CaRuO3 (Cmcm): calculated and measured properties

Debye temperature: calculated: SevenNet-0 (machine-learned potential) 467.1 K; PET-OMAD-S (machine-learned potential) 556.6 K; r²SCAN 599.1 K; PBEsol 579.7 K | expt.: 607 K (polycrystal, calorimetric, low-temperature heat capacity)